Computed values

Q: What does DFT-PBEsol give for calciotantite (CaTa4O11)?
A: The atomic volume is 12.8 A^3/atom.
In the lab, CaTa4O11 (P6322) shows a volume of 12.81 Å³/atom (diffraction).

Q: What does r2SCAN+rVV10 give for C6H17Cl3GeO2P2 (space group P-1)?
A: The atomic volume is 11.4 A^3/atom.
Measurements on it find a volume of 11.81 Å³/atom (120 K, diffraction).

Q: What does r2SCAN+rVV10 give for RuGa4 (space group Im-3m)?
A: The atomic volume is 18.3 A^3/atom.

Q: What does DFT-HSE06 give for tetragonal Ru2HfGe2 (space group I4/mmm)?
A: The atomic volume is 16.3 A^3/atom.

Task: estimate the DFT-r2SCAN result for orthorhombic Ge2SiS6 (space group Ibam).
Answer: atomic volume 24.1 A^3/atom

Task: estimate the r2SCAN+U result for a random solid solution of Ni0.5Mg0.5Ta2O6 (space group P42/mnm).
Answer: atomic volume 11.4 A^3/atom

Task: estimate the DFT-r2SCAN result for orthorhombic NbPS (space group Immm).
Answer: atomic volume 16.4 A^3/atom
In experiments on it, the volume is 16.08 Å³/atom (diffraction).

Task: estimate the r2SCAN+rVV10 result for monoclinic SrC3 (space group C2/m).
Answer: atomic volume 15.3 A^3/atom

Task: estimate the DFT-r2SCAN result for cubic Zn4P6N12Te (space group I-43m).
Answer: atomic volume 12.4 A^3/atom

Q: What does r2SCAN+D3(BJ) give for orthorhombic SnPtO4 (space group Cmmm) (-1.5% biaxial strain in the (100) plane)?
A: The atomic volume is 11.1 A^3/atom.

Task: estimate the GFN1-xTB (tight binding) result for monoclinic Ga2Al3P5 (space group C2).
Answer: atomic volume 21.8 A^3/atom

Q: What does HISS+SOC give for orthorhombic AlInGa2As3Sb (space group Amm2)?
A: The atomic volume is 25.3 A^3/atom.

Task: estimate the DFT-r2SCAN result for orthorhombic ScMg2Pt (space group Cmcm).
Answer: atomic volume 20.0 A^3/atom

Q: What does r2SCAN+rVV10 give for tetragonal CsRhGe (space group P4/nmm)?
A: The atomic volume is 35.2 A^3/atom.

Q: What does DFT-r2SCAN give for cubic CsMn(CN)3 (space group Fm-3m)?
A: The atomic volume is 15.9 A^3/atom.
Experiment gives it a volume of 18.64 Å³/atom (293 K, diffraction).

Task: estimate the DFT-r2SCAN result for orthorhombic TiRuB (space group Pbam).
Answer: atomic volume 11.4 A^3/atom

Task: estimate the DFT-r2SCAN result for monoclinic Ba2SrBiO6 (space group P21/c).
Answer: atomic volume 17.3 A^3/atom

Task: estimate the DFT-r2SCAN result for hexagonal KBrCl2 (space group P63/mmc).
Answer: atomic volume 40.2 A^3/atom

Task: estimate the r2SCAN+U result for BaYCuCoO5 (space group P4mm).
Answer: atomic volume 12.7 A^3/atom

Task: estimate the DFT-PBEsol result for tetragonal ZrPdCuIn (space group P42/mmc).
Answer: atomic volume 16.8 A^3/atom

Task: estimate the DFT-r2SCAN result for orthorhombic Pt15MoSe16 (space group Fmm2).
Answer: atomic volume 21.8 A^3/atom

Q: What does PET-OMat-S (machine-learned potential) give for orthorhombic Co4Ni (space group Immm) (-1% biaxial strain in the (100) plane)?
A: The atomic volume is 10.7 A^3/atom.

Task: estimate the DFT-PBEsol result for monoclinic Sr3Ca3Ag4Zn2 (space group C2/m).
Answer: atomic volume 26.1 A^3/atom

Q: What does PET-MAD-S 1.6 (machine-learned potential) give for monoclinic GeSi3 (space group P2/m)?
A: The atomic volume is 20.8 A^3/atom.

Q: What does PBEsol+D3(BJ) give for cubic Mg7ZnGe4 (space group P-43m)?
A: The atomic volume is 20.2 A^3/atom.

Q: What does r2SCAN+D3(BJ)-ATM give for TiPt2S2Se4 (space group P3m1)?
A: The atomic volume is 21.1 A^3/atom.

Q: What does DFT-r2SCAN give for hexagonal HfZrGe (space group P-62m)?
A: The atomic volume is 19.8 A^3/atom.

Task: estimate the r2SCAN+rVV10 result for CsNaAg2Po2 (space group P-3m1).
Answer: atomic volume 32.1 A^3/atom

Q: What does r2SCAN+rVV10 give for NiAs-type NiTe?
A: The atomic volume is 18.0 A^3/atom.
Experiment gives it a volume of 18.15 Å³/atom (diffraction).

Q: What does DFT-PBEsol give for orthorhombic MoIrCo5Al (space group Amm2) (-0.5% biaxial strain in the (100) plane)?
A: The atomic volume is 11.4 A^3/atom.

Q: What does DFT-HSE06 give for NaIn3P2Se2 (space group P-4m2)?
A: The atomic volume is 28.2 A^3/atom.

Task: estimate the DFT-r2SCAN result for tetragonal Ag9In2Sn (space group P4/mmm).
Answer: atomic volume 18.5 A^3/atom